First-principles data

Compound & Symmetry & System & experimental value & Functional & Remark & Result \\
\hline
CaLaIn$_6$ & No. 123 & - & - & r2SCAN & - & volume per atom 26.4 Å³ per atom \\
C$_{52}$H$_{46}$O$_4$ & No. 2 & - & - & sX-LDA & - & calculated smallest valence-to-conduction band gap at the same k-point 2.313 eV \\
ErPtBi & No. 216 & - & - & r2SCAN & - & real permittivity ε′ at 633 nm 17; ε″(633 nm) 19 \\
Mn$_5$Si & No. 12 & - & - & r2SCAN & - & volume per atom 12.5 Å³ per atom \\
Ti2FeNiRh2Al2 & P-4m2 & - & - & r2SCAN & - & net spin moment 0.00 μ_B/atom \\
Ni$_6$Cu$_2$Ga & No. 136 & - & - & r2SCAN & - & intraband plasma frequency 4.60 eV; RMS Fermi velocity 3.21 ×10⁵ m/s; resistivity–mean free path product (ρλ) 10.0 ×10⁻¹⁶ Ω m²; lowest plasma frequency ω$_p$ 4.38 eV; maximum plasma energy ħω_p 4.71 eV; ρ × λ (best axis) 9.86 ×10⁻¹⁶ Ω m² \\
PtSn on GaSb(001) & - & - & - & r2SCAN with HSE06 band edges & this method failed its lab check & n-SBH 0.40 eV; p-SBH 0.14 eV \\
Hf$_3$TaNi$_2$ & No. 42 & - & - & PBEsol & - & lowest Γ-point phonon frequency excluding acoustic modes (imaginary reported as negative) 92.22 cm^-1; EPC constant λ 0.433; electron MFP at 300 K 2.968 nm \\
Sc$_3$FeC$_4$ & No. 71 & - & volume 11.16 Å³/atom (293 K, diffraction) & r2SCAN & - & volume per atom 11.2 Å³ per atom \\
ZnRhF$_6$ & No. 148 & - & - & r2SCAN & - & principal component of the electric field gradient at the zinc site -0.78 ×10²¹ V/m²; Zn-site field-gradient asymmetry parameter 0.00; modulus of the zinc nuclear quadrupole coupling e²Qq/h 2.30 MHz; max. NQR freq. (Zn) 0.689 MHz; principal component of the electric field gradient at the rhodium site 23.7 ×10²¹ V/m²; Rh-site field-gradient asymmetry parameter 0.00 \\
Sc$_3$Zr$_{13}$ & No. 38 & - & - & r2SCAN & - & D(E$_F$) 0.72 per eV per atom \\
CuAl$_5$Po$_8$ & No. 5 & - & - & r2SCAN+rVV10 & - & avg. Bader charge (Cu) 0.12 e; avg. Bader charge (Al) 1.72 e; avg. Bader charge (Po) -1.09 e \\
CaVF$_4$ & No. 109 & - & - & r2SCAN+U shifted to the HSE06 gap & - & ordinary-ray index of refraction at a wavelength of 589 nm 1.48; refractive index for 589 nm light polarised parallel to the c-axis 1.51 \\
SnTaNbO$_6$ & No. 8 & - & - & r2SCAN & - & electron effective mass along [010] 0.62 m₀; electron effective mass m* along a direction tilted 12° from the reciprocal axis a* 1.4 m₀; electron m* at 12° relative to the c axis 6.8 m₀ \\
CdZnSe$_2$ & No. 156 & - & - & r2SCAN+rVV10 & - & shear modulus of elasticity 19.4 GPa; elastic modulus (E) 52.4 GPa; lateral contraction ratio ν 0.35; mass density 5.50 g cm⁻³; modulus of hydrostatic compression 58.4 GPa; elastic anisotropy index Aᵁ 0.34 \\
PdPbF$_6$ & No. 148 & -2% biaxial strain in the (0001) plane & - & r2SCAN & - & calculated VBM–CBM gap 1.98 eV \\
Ca3CoN3 & Cmcm & - & - & r2SCAN & - & electron effective mass along [010] 1.1 m₀; electron m* (∥ c) 3.9 m₀; electron effective mass m$_e$* along the a direction 4.1 m₀ \\
CsCrCl$_3$ & No. 15 & - & - & r2SCAN+U+rVV10 & - & electron DOS mass m$_{de}$ 10 m₀; CB effective density of states at 300 K 7.9e+20 cm^-3; energy difference from the first conduction band to the next with the same spin 0.00 eV; hole effective mass m$_h$* 28 m₀; effective hole mass for density of states calculations 19 m₀; effective density of states for holes at T = 300 K 2e+21 cm^-3 \\
NH4FePO4·H2O & Pc & - & NH4FePO4(H2O) (orthorhombic, Pmn21): density 2.57 g/cm³ & r2SCAN+U+rVV10 & - & shear modulus of elasticity 21.0 GPa; elastic modulus (E) 56.0 GPa; lateral contraction ratio ν 0.33; mass density 2.63 g cm⁻³; modulus of hydrostatic compression 52.5 GPa; elastic anisotropy index Aᵁ 0.63 \\
Si(SeO$_3$)$_2$ & No. 147 & - & - & r2SCAN & - & mass density 3.91 g cm⁻³; ΔE vs. competing phases 125 meV atom⁻¹; energy of cohesion 4.33 eV atom⁻¹ \\
Hf$_3$PtAl$_3$Si$_2$ & No. 189 & - & - & r2SCAN & - & real permittivity ε′ at 633 nm 6.4; ε″(633 nm) 25 \\
RbAlF$_4$ & No. 140 & - & - & r2SCAN & - & electron DOS mass m$_{de}$ 0.51 m₀; CB effective density of states at 300 K 9.2e+18 cm^-3; energy separation to the next conduction band 2.03 eV; hole effective mass m$_h$* 36 m₀; effective hole mass for density of states calculations 21 m₀; effective density of states for holes at T = 300 K 2.5e+21 cm^-3 \\
CaLaGe$_2$ & No. 38 & - & - & r2SCAN & - & ε$_2$ at 0.5 eV excluding the intraband (Drude) term 21; ε$_2$ at 0.75 eV excluding the intraband (Drude) term 21; ε$_2$ at 1 eV excluding the intraband (Drude) term 26; ε$_2$ at 1.25 eV excluding the intraband (Drude) term 17; ε$_2$ at 1.5 eV excluding the intraband (Drude) term 9.4; ε$_2$ at 2 eV excluding the intraband (Drude) term 14 \\
Cs$_2$KTl$_3$I$_6$ & No. 8 & - & - & MACE-MPA-0 (machine-learned potential) & - & E$_{form}$ -1.21 eV atom⁻¹ \\
CoSi2 on Si(001), with segregated Mo & - & - & - & r2SCAN & - & interfacial energy 1.07 J/m² \\
LaZr$_4$Se$_8$ & No. 166 & - & - & r2SCAN+rVV10 & - & B$_0$ 51 GPa \\
Na$_2$Ta$_3$S$_6$ & No. 155 & - & - & r2SCAN with the coupling to phonons & - & electronic heat capacity coefficient γ$_{el}$ (r2SCAN functional) 12.19 mJ/(mol K²) \\
NiRh$_2$Zn & No. 123 & - & - & r2SCAN & - & volume-normalised absorption cross-section of a small spherical particle in water over 400–700 nm 14 μm²/μm³; volume-normalised absorption cross-section of a small spherical particle in water over 700–1350 nm 3.1 μm²/μm³ \\
C$_{15}$H$_{17}$N$_3$O & No. 2 & - & - & r2SCAN+rVV10 & - & elastic stiffness C45 1.0 GPa; elastic stiffness C46 -0.5 GPa; elastic stiffness C56 -1.2 GPa \\
MgZnO$_2$ & No. 141 & - & MgZnO2 (alloy, P63mc): band gap 4.5 eV (film) & HSE06 & - & calculated VBM–CBM gap 3.81 eV \\
melt-quenched amorphous Si$_{0.73}$H$_{0.18}$O$_{0.09}$ (2.255 g/cm3) & - & - & - & r2SCAN & a learned potential made the glass & zero-frequency dielectric constant 13.371 \\
SrCaGaGeN & No. 11 & - & - & r2SCAN & - & Sr root mean square displacement (1D RMSD) at 298 K 0.096 Å; Ca root mean square displacement (1D RMSD) at 298 K 0.093 Å; Ga root mean square displacement (1D RMSD) at 298 K 0.090 Å; Ge root mean square displacement (1D RMSD) at 298 K 0.097 Å; N root mean square displacement (1D RMSD) at 298 K 0.096 Å \\